formula & space group & case & method & remark & result & experiment \\
\hline
monoclinic CaAlNbO5 & #15 & - & r2SCAN+rVV10 & - & calculated band gap 3.8 eV & - \\
rhombohedral LiPF6 & #148 & - & r²SCAN & - & calculated band gap 9.2 eV & - \\
tetragonal SrNd2Te4 & #122 & - & GGA-PBE & - & mass per unit volume 6.48 g/cm3; E_hull (compound itself excluded from the hull) 21 meV atom⁻¹ & - \\
rhombohedral YOBr & #166 & scheme: MBD-FI, parts: layers & HSE06+TS (on r2SCAN+rVV10's structures) & - & interlayer binding energy at the HSE06+TS level 21.0 meV Å⁻² & - \\
cubic Ra2BiSbO6 & #225 & - & HSE & - & calculated minimum direct energy gap 3.97 eV; mass per unit volume 9.06 g/cm3; E_hull (compound itself excluded from the hull) -22 meV atom⁻¹ & - \\
HfTaSi4 & C2/m & - & r²SCAN & - & atomic volume 16 Å³ per atom & - \\
orthorhombic LuGaGe & #63 & - & r²SCAN & - & heat of formation -0.6 eV/atom & - \\
monoclinic HfSe3 & #11 & - & HSE06+D3 & - & calculated minimum direct energy gap 1.04 eV; calculated Eg (with SOC) 0.54 eV; mass per unit volume 7.75 g/cm3; E_hull (compound itself excluded from the hull) -58 meV atom⁻¹ & band gap = 1.02 eV \\
YNiAl4 & Cmcm & - & r²SCAN & - & mass per unit volume 4.15 g/cm3; E_hull (compound itself excluded from the hull) -3 meV atom⁻¹; cohesive energy 4.44 eV/atom; electronic DOS g(EF) 0.32 per eV per atom & - \\
CuAl2-type Zr2Rh & - & - & r²SCAN & without LO-TO splitting & ω_max(Γ) 202 1/cm & - \\
trigonal BaMg2N2 & #164 & - & r²SCAN & - & compression modulus 92 GPa & - \\
tetragonal TiSnS4 & #82 & - & GLLB-SC & - & direction-averaged hole mass mh (harmonic mean) 0.882 m₀ & - \\
orthorhombic BeNH & #31 & - & r2SCAN+rVV10 & - & mass per unit volume 1.63 g/cm3; E_hull (compound itself excluded from the hull) 76 meV atom⁻¹; cohesive energy 4.50 eV/atom & - \\
tetragonal TiTc2 & #139 & - & r²SCAN & - & heat of formation -0.4 eV/atom & - \\
DyOCl & R-3m & - & r2SCAN+rVV10 & - & shear modulus G 24 GPa; modulus of elasticity in tension 60 GPa & - \\
monoclinic ordered Ge1.5Si1.5N4 & #6 & - & HSE06@PBE & - & calculated lowest direct bandgap 4.910 eV & - \\
cubic ZnIn2 & #225 & - & PET-OMat-S (machine-learned potential) & without LO-TO splitting & ω_max(Γ) 115 1/cm & - \\
NaAlGeSe4 & I222 & - & r2SCAN, of the electrons alone, at long wavelengths & - & birefringence Δn 0.358; refractive index n 2.275 & - \\
monoclinic KLiTiO3 & #15 & - & HSE & without LO-TO splitting & ω_max(Γ) 830 1/cm & - \\
tetragonal Na2CuBN2 & #139 & - & HSE & without LO-TO splitting & ω_max(Γ) 1741 1/cm & - \\
orthorhombic TcSb2 & #58 & - & r²SCAN & - & maximum local magnetic moment 0.79 μ_B; Js 0.17 T; modulus of the electron spin polarization P(EF) 65 %; ferromagnetic stabilization energy relative to the lowest competing magnetic order 43 meV per magnetic atom & - \\
cubic RbAgTa2O6 & #225 & - & r2SCAN, from the elastic constants & - & vL (polycrystal) 6.69 km/s; polycrystalline transverse sound velocity 3.80 km/s; elastic Debye temperature 534 K & - \\
orthorhombic Na7(HPO4)2(PO4) & #31 & - & r2SCAN, of the electrons alone, at long wavelengths & - & refractive index n 1.472; birefringence Δn 0.037 & - \\
rhombohedral PbSi4C5 & #160 & under biaxial strain of -1.2% in the (0001) plane & RPBE & - & me* 0.38 m₀ & - \\
orthorhombic NaRuO3 & #52 & - & r²SCAN & - & mass per unit volume 4.89 g/cm3; cohesive energy 4.58 eV/atom & - \\
β-CaGe2 & - & - & rev-vdW-DF2 & - & heat of formation -0.5 eV/atom & - \\
zinc-blende GaAs & - & external pressure of 4 GPa & GFN1-xTB (tight binding) & - & atomic volume 23 Å³ per atom & GaAs (F-43m) at ambient pressure: volume = 22.59 Å³/atom (diffraction) \\
orthorhombic TlPbI3 & #63 & - & HSE & - & calculated minimum direct energy gap 2.79 eV & band gap = 2.3 eV \\
MgAl2H8 & P1 & - & HSE & - & calculated minimum direct energy gap 4.21 eV & - \\
MgZnTcO4 & Imm2 & - & r²SCAN & - & heat of formation -2.1 eV/atom & - \\
K2NaAlF6 & Fm-3m & - & r2SCAN+U & - & mass per unit volume 3.04 g/cm3; E_hull (compound itself excluded from the hull) -47 meV atom⁻¹ & density = 2.99 g/cm³ (elpasolite, measured specific gravity) \\
orthorhombic NbRe & #67 & - & GGA-PBEsol & - & intrinsic resistivity at 300 K 29 μΩ-cm & - \\